Computed values

Experimentally, Rh2S3 (Pbcn) has a formation enthalpy of -0.54 eV/atom (298 K, thermochemical tables).
Task: estimate the PBE+D3 result for Rh2S3 (space group Pbcn).
Answer: formation energy per atom -0.58 eV per atom

Task: estimate the r2SCAN result for Be₂SeS (space group I4̄2d).
Answer: formation energy per atom -1.07 eV per atom

When PdSc (Pm-3m) is measured, the formation enthalpy is -178.6 kJ/mol (powder, direct synthesis calorimetry).
Task: estimate the r2SCAN result for CsCl-type PdSc.
Answer: formation energy per atom -0.91 eV per atom

Task: estimate the r2SCAN result for GaY₃Te₂ (space group Immm).
Answer: formation energy per atom -1.32 eV per atom